Simulation summary

HSE run on rhombohedral BeBr₆GeRb₂ [R3] finished: calculated minimum direct band gap = 3.94 eV, calculated band-gap energy (incl. SOC) = 3.69 eV
r²SCAN run on orthorhombic La₃NbO₇ [Cmcm] finished: n-type DOS effective mass = 4.7 m_e, effective conduction band density of states (300 K) = 2.6e+20 cm⁻³, energy of the next conduction band above the lowest one = 0.23 eV, effective mass of holes = 2.2 m_e, hole density-of-states effective mass = 2.9 m_e, valence-band effective DOS at 300 K = 1.2e+20 cm⁻³
r²SCAN run on orthorhombic IrTi [Cmcm] finished: density of states at the Fermi energy including spin-orbit interaction = 0.71 per eV per atom, E_coh with spin-orbit coupling = 6.47 eV per atom
r²SCAN+U run on triclinic O₁₂Ti₆V [P1̄] finished: B0 = 205 GPa
GGA-PBEsol run on AuBiW2O8 [I-4] finished: elastic constant C33 = 116.0 GPa, elastic constant C44 = 1.71 GPa, Hill-averaged Poisson ratio = 0.451
HSEsol run on cubic CuIrSc₂ [Fm3̄m] finished: calculated E_gap = 0.00 eV
r²SCAN run on MgZnAl [Pnma] finished: G-modulus = 34.7 GPa, modulus of elasticity = 88.9 GPa, Poisson's ratio = 0.28, volumetric mass density = 3.67 g/cm^3, bulk modulus = 67.7 GPa, universal anisotropy factor AU = 0.64
r²SCAN run on hexagonal Ir₅Ni [P6̄m2], constrained to the NiCu₅ lattice finished: average distance from each atom to its closest neighbor = 2.456 angstrom, mean bond length between the Ir site and its 12 nearest neighbours = 2.527 angstrom
r²SCAN+U run on rhombohedral CrO₆Sc₃ [R3̄] finished: heat capacity per unit mass at constant volume and 298 K = 0.653 J/(g K)
r²SCAN+rVV10 run on monoclinic C₂H₁₀CdCl₄N₂ [P2₁/c], (100) slab, terminated by H over 2 H and, on the other side, terminated by Cl over Cd finished: surface energy γ̄ (mean of top and bottom surfaces) = 0.40 J m⁻², depth of empty surface states below the conduction band minimum = 0.74 eV, directionally averaged mean tensile surface stress f = 0.8 N/m
GGA-PBEsol run on AmIO, sheet (remark: doubtful) finished: vacuum work function = 5.25 eV
HSE run on tetragonal CaFeO₄ [I4₁/a] (remark: doubtful: two programs disagree under PBEsol) finished: formation energy = -1.44 eV per atom
r²SCAN with HSE06 band edges run on IrPTe [Pbca], C on P's site, in the growth that favours it most (remark: further charges may be stable) finished: defect formation energy ΔHD,q (q = -1, EF = EV) = 4.03 eV
r²SCAN run on triclinic ordered Cu₂ZnSnSe₃.₅S₀.₅ [P1], at p = 4.5 GPa finished: unit-cell parameter a = 6.479 angstrom, unit-cell edge length b = 6.771 angstrom, c lattice constant = 7.788 angstrom, volumetric mass density = 5.868 g/cm^3, average distance from each atom to its closest neighbor = 2.345 angstrom, shortest Zn–neighbor distance in the first coordination shell = 2.319 angstrom
r²SCAN+U shifted to the HSE06 gap run on cubic F₃InMn [Pm3̄m] finished: photon energy hν at the 10 per micron onset of direct absorption = 4.24 eV, direct absorption coefficient at 589 nm = 0.00 per μm, maximum theoretical PV efficiency for a 0.5-micrometer-thick absorber (direct absorption only) = 0.0 %
r²SCAN+rVV10 run on trigonal BiCuSb₂ [P3] finished: average volume per atom = 27.2 Å3/atom
PET-OMat-S (machine-learned potential) run on tetragonal FeNi₂V [P4/mmm] finished: B0 = 167 GPa
r²SCAN shifted to the HSE06 gap run on monoclinic CuO₄PTl [C2/c] finished: photon energy hν at the 1 per micron onset of direct absorption = 3.48 eV, calculated absorption edge offset above Eg = 0.05 eV, photon energy hν at the 10 per micron onset of direct absorption = 3.56 eV, direct absorption coefficient at 589 nm = 0.00 per μm, maximum theoretical PV efficiency for a 0.5-micrometer-thick absorber (direct absorption only) = 1.3 %
r²SCAN run on tetragonal ordered BeSn₀.₅Ge₀.₅As₂ [I4̄] finished: elastic constant C11 = 122 GPa, elastic constant C12 = 48.1 GPa, elastic constant C13 = 46.0 GPa, elastic constant C33 = 124 GPa, elastic constant C44 = 62.3 GPa, elastic constant C66 = 64.4 GPa
r²SCAN+rVV10 run on orthorhombic Au₂GeS₄Sr [I222] finished: nearest-neighbour Ge–S distance = 2.24 angstrom, nearest-neighbour Au–S distance = 2.32 angstrom, nearest-neighbour Sr–S distance = 3.03 angstrom
r²SCAN run on amorphous Ta₀.₆Al₀.₂₄Ge₀.₁₆O₂.₁₈ (remark: a learned potential made the glass) finished: static dielectric constant ε0 = 14.763
r²SCAN run on Rh2CoSn [I4/mmm], (001) surface, ending in half a plane of CoSn over 2 Rh finished: surface energy γ = 2.03 J m⁻²
HSE06 + SOC run on orthorhombic B₄Ti₃ [Immm] finished: intrinsic c-axis conductivity normalised by the relaxation time τ at 300 K = 220 ×10¹⁸ per Ω m s, intrinsic c-axis conductivity normalised by the relaxation time τ at 600 K = 230 ×10¹⁸ per Ω m s, intrinsic c-axis conductivity normalised by the relaxation time τ at 900 K = 240 ×10¹⁸ per Ω m s
r²SCAN shifted to the HSE06 gap run on tetragonal AsHoOZn [P4/nmm] finished: refractive index in the long-wavelength limit = 3.03, high-frequency relative permittivity = 9.18, real refractive index (589 nm) = 3.41, optical birefringence (λ → ∞) = 0.169, birefringence at a wavelength of 589 nm = 0.334, photon energy hν at the 1 per micron onset of direct absorption = 2.41 eV
r²SCAN run on orthorhombic Te₂ZnZr [Amm2] finished: ε″ (interband, 3 eV) = 13, ε″ (interband, 5 eV) = 10
r²SCAN run on SmAuIn [P-62m] finished: worst-axis resistivity scaling figure of merit ρ0 × λ = 51.9 ×10⁻¹⁶ Ω m²
HSE06 + SOC run on rhombohedral ordered BiSbTe₁.₅Se₁.₅ [R3m] finished: Seebeck coefficient S (undoped, DOS scattering, 300 K) = 73 uV/K, Seebeck coefficient S (undoped, DOS scattering, 600 K) = 22 uV/K, Seebeck coefficient S (undoped, DOS scattering, 900 K) = -19 uV/K
r²SCAN run on tetragonal AgGa₂InLa [I4̄m2] finished: gallium 4p occupation number per atom = 2.3, centroid of the occupied Ga 4p PDOS (EF = 0) = -2.83 eV
r²SCAN's bands fitted to HSE06's (with spin-orbit coupling) run on monoclinic Sb₂Te₃ [C2/m] finished: electronic band gap used (HSE06 hybrid functional, spin-orbit effects included) = 0.41 eV
r²SCAN run on tetragonal In₁₂La₃Mg [P4/mmm] finished: ε″ (interband, 0.5 eV) = 80, ε″ (interband, 0.75 eV) = 88, ε″ (interband, 1 eV) = 72, ε″ (interband, 1.25 eV) = 53, ε″ (interband, 1.5 eV) = 40, ε″ (interband, 2 eV) = 22
BLYP run on MoI2 [Cmce] (remark: it relaxed far from the starting structure) finished: unit-cell parameter a = 19.203 angstrom, unit-cell edge length b = 13.330 angstrom, c lattice constant = 13.328 angstrom; vs measured: a = 15.803, b = 12.562, c = 12.562 Å (diffraction, on the paper's own axes)
r²SCAN+U run on tetragonal Ba₃NiO₅ [I4/mcm] finished: barium 5p occupation number per atom = 5.9, centroid of the occupied Ba 5p PDOS (EF = 0) = -11.05 eV, nickel 3d occupation number per atom = 7.9, centroid of the occupied Ni 3d PDOS (EF = 0) = -4.43 eV, oxygen 2p occupation number per atom = 5.2, centroid of the occupied O 2p PDOS (EF = 0) = -1.85 eV